Experiment gives MgAg (Pm-3m) a volume of 18.00 Å³/atom (diffraction).
Q: What does optB86b-vdW give for B2 MgAg (Pm-3m)?
A: The cell volume per atom is 18 Å³/atom.

Q: What does r2SCAN+rVV10 give for monoclinic LiNi2AlO6 (C2/m)?
A: The theoretical band gap is 1.5 eV.